r2SCAN+rVV10 run on MgTe (space group R-3m), +1% uniaxial strain along [11-20] finished: cell volume per atom = 33.2 Å³ per atom; vs measured: unstrained MgTe (P63mc): volume = 32.42 Å³/atom (diffraction)
r²SCAN run on Al9Ca2La (space group R-3m, rhombohedral) finished: elastic constant C11 = 123 GPa, elastic constant C12 = 40.1 GPa, elastic constant C13 = 37.9 GPa, elastic constant C33 = 137 GPa, elastic constant C44 = 40.8 GPa, elastic constant C14 = -7.8 GPa
TPSS run on PbAt2, sheet, two layers, turned 180°, At over a deeper At finished: ionisation energy = 5.79 eV
r2SCAN+rVV10 run on NaCl-type yttrium antimonide finished: net magnetic moment μ = 0.00 μB/atom
r2SCAN+rVV10 run on Rb3S4V (space group Pnma, orthorhombic) finished: first-order pressure coefficient of the electronic gap = -1.3 meV/GPa, calculated derivative of the band gap with respect to ln V = 0.03 eV, calculated volume deformation potential of the minimum direct band gap = 0.03 eV, bulk modulus B = 21.3 GPa
DD-RSH-CAM run on Ga2S2Te (space group Cc, monoclinic), sulfur monovacancy (V_S), 4a site at (0.19, 0.09, 0.61) (remark: further charges may be stable) finished: transition level (0/2+) above Ev = 0.55 eV, transition level (0/2+) below Ec = 2.35 eV, transition level (2-/0) above Ev = 2.23 eV, transition level (2-/0) below Ec = 0.67 eV
HSE run on zinc sulphide (space group P3m1, trigonal) finished: electronic contribution to the dielectric constant = 5.14, refr. index = 2.27, Δn = 0.004, sub-bandgap reflectance = 0.150, αe = 5.42 Å³ per formula unit; vs measured: ZnS (phase not stated): electronic permittivity = 5.2, refractive index = 2.37 (bulk value); ZnS (wurtzite, P63mc): size of the birefringence = 0.004 (single crystal, at 1400 nm)
r2SCAN+rVV10 run on Na2Pb2S6U (space group C2/m, monoclinic) finished: energy spacing of the two uppermost valence bands = 0.47 eV